DFT results

compound; space group; case; functional; remark; result; expt.
Fr3AuSn4; Pmmn; -; r²SCAN; -; average volume per atom 45.7 Å3/atom; -
NbTa; #221; -; PBEsol; -; B_0 195 GPa; -
NiCa₂LiN₂; #47; -; r²SCAN; -; "largest local moment 0.47 μB; magnetisation μ_0M 0.00 T; ferromagnetic stabilization energy relative to the lowest competing magnetic order -31 meV per magnetic atom"; -
RaZn2P2; P-3m1; -; r²SCAN; -; "theoretical density 6.04 g cm⁻³; energy relative to competing phases 63 meV/atom; cohesive energy (E_coh) 2.94 eV atom⁻¹"; -
Ba9Sr11O20; R-3m; -; r²SCAN; -; "theoretical density 5.52 g cm⁻³; energy relative to competing phases 23 meV/atom; cohesive energy (E_coh) 5.23 eV atom⁻¹"; -
Li2TiAg3; P4/nmm; -; r²SCAN; -; calculated VBM–CBM gap 0.00 eV; -
Sr(OCN)2; Fdd2; -; r²SCAN; -; "theoretical density 2.81 g cm⁻³; energy relative to competing phases 108 meV/atom; cohesive energy (E_coh) 5.87 eV atom⁻¹"; -
L12 Pt₃Sc; #221; +1.5% uniaxial strain parallel to [001]; PBEsol; -; electron-phonon resistivity at 300 K 15.6 uOhm cm; -
zinc-blende HgTe; -; at p = 8 GPa; PBEsol; -; B_0 81 GPa; HgTe (F-43m) at ambient pressure: bulk modulus 45.5 GPa
ZnSrOS; #24; -; r2SCANh; -; net spin moment 0.00 μB/atom; -
MgSe₂; #58; -; r2SCAN+rVV10; -; calculated VBM–CBM gap 1.47 eV; -
α-Ti; #194; under biaxial strain of +1.6% in the (0001) plane; AM05; -; "average DOS within approximately ±0.2 eV of the Fermi level 1.096 states/eV per atom; average Fermi velocity 2.676 10⁵ m/s; direction-averaged Drude plasma frequency 3.949 eV; in-plane Drude plasma frequency 3.998 eV; ħω_p,c 3.850 eV; (ρλ)_avg over directions 11.37 10⁻¹⁶ Ω m²"; unstrained Ti (P63/mmc): plasma energy 2.52 eV (Drude fit by eye to infrared optical constants)
Ca2CuO2Cl2; I4/mmm; -; r2SCAN+rVV10; -; "theoretical density 3.72 g cm⁻³; energy relative to competing phases -4 meV/atom; cohesive energy (E_coh) 4.82 eV atom⁻¹"; -
HfTeI; #2; -; r2SCAN+rVV10; -; "theoretical density 7.51 g cm⁻³; cohesive energy (E_coh) 4.44 eV atom⁻¹; density of states at the Fermi energy 0.508 per eV per atom"; -
Ag3AsS3; R3c; -; r2SCAN+rVV10; -; average volume per atom 20.9 Å3/atom; volume 20.85 Å³/atom (63 K, diffraction)
ThCa₂O₄; #63; -; HSE06; -; calculated direct band gap 4.93 eV; -
GaRu₂Ti; #123; -; PBEsol; -; "theoretical density 9.721 g cm⁻³; average nearest-neighbor distance 2.609 Å; a-axis length 4.215 Å; lattice constant c 3.075 Å; mean Ga-site bond distance (CN = 8) 2.609 Å"; -
CuLaSe₂; #14; -; r²SCAN; -; "theoretical density 6.40 g cm⁻³; energy relative to competing phases -17 meV/atom; cohesive energy (E_coh) 4.76 eV atom⁻¹"; density 6.65 g/cm³ (monoclinic, X-ray)
CuMg₂Sc; #129; -; r²SCAN; -; "theoretical density 3.41 g cm⁻³; energy relative to competing phases 25 meV/atom; cohesive energy (E_coh) 2.96 eV atom⁻¹; density of states at the Fermi energy 0.56 per eV per atom"; -
tetragonal YC2; I4/mmm; -; r²SCAN; -; average volume per atom 13.9 Å3/atom; volume 13.95 Å³/atom (diffraction)
SnPtMgLi; #216; -; optB88-vdW; -; enthalpy of formation -0.67 eV atom⁻¹; -
MoTiNb; #107; -; PBE; -; "average DOS within approximately ±0.2 eV of the Fermi level 1.464 states/eV per atom; average Fermi velocity 3.102 10⁵ m/s"; -
hexagonal ZnTe; #186; -; r2SCAN with spin-orbit coupling; -; E_g (r2SCAN+SOC) 1.79 eV; ZnTe (P63mc): band gap 2.3 eV (nanostructure, micro-photoluminescence of single nanowires at room temperature)
Hg₃Na; #194; -; PBEsol; -; "theoretical density 11.25 g cm⁻³; density of states at the Fermi energy 0.28 per eV per atom"; -
KAsF₄; #4; -; r²SCAN; -; average volume per atom 16.7 Å3/atom; -
CaMnSnO4; Imma; +3% uniaxial strain along [100], other dimensions held; PBE; -; "average nearest-neighbor distance 2.154 Å; minimum distance from Mn to its nearest neighbors 2.209 Å; distance from manganese to the furthest atom in its first coordination sphere 2.341 Å"; -
ZnCa₂P₂; #59; -; r²SCAN; -; "hole large-polaron effective mass 0.367 m₀; Fröhlich electron–LO-phonon coupling constant α for the conduction band 0.97; binding energy of the large electron polaron 30.8 meV; Fröhlich α_h 0.95; large-polaron binding energy E_p (holes) 30.1 meV; average LO phonon energy 32 meV"; -
AlCoCuTi; #99; -; PET-OMat-S (machine-learned potential); -; "shear modulus (VRH average) 57.90 GPa; VRH Young's modulus 152.3 GPa; C11 181.0 GPa; C12 103.7 GPa; C13 120.6 GPa; C33 185.3 GPa"; -
AuCl; #72; -; HSE06; -; calculated VBM–CBM gap 3.23 eV; -
CaPb2O3; Immm; -; r²SCAN; -; "theoretical density 8.46 g cm⁻³; energy relative to competing phases 170 meV/atom; cohesive energy (E_coh) 4.44 eV atom⁻¹"; -
MgLi₂B₄; #166; -; r²SCAN; -; net spin moment 0.00 μB/atom; -
3R-InAgO₂; -; under biaxial strain of +2.4% in the (0001) plane; GLLB-SC; doubtful; reciprocal of the direction-averaged inverse hole effective mass 1.579 m₀; -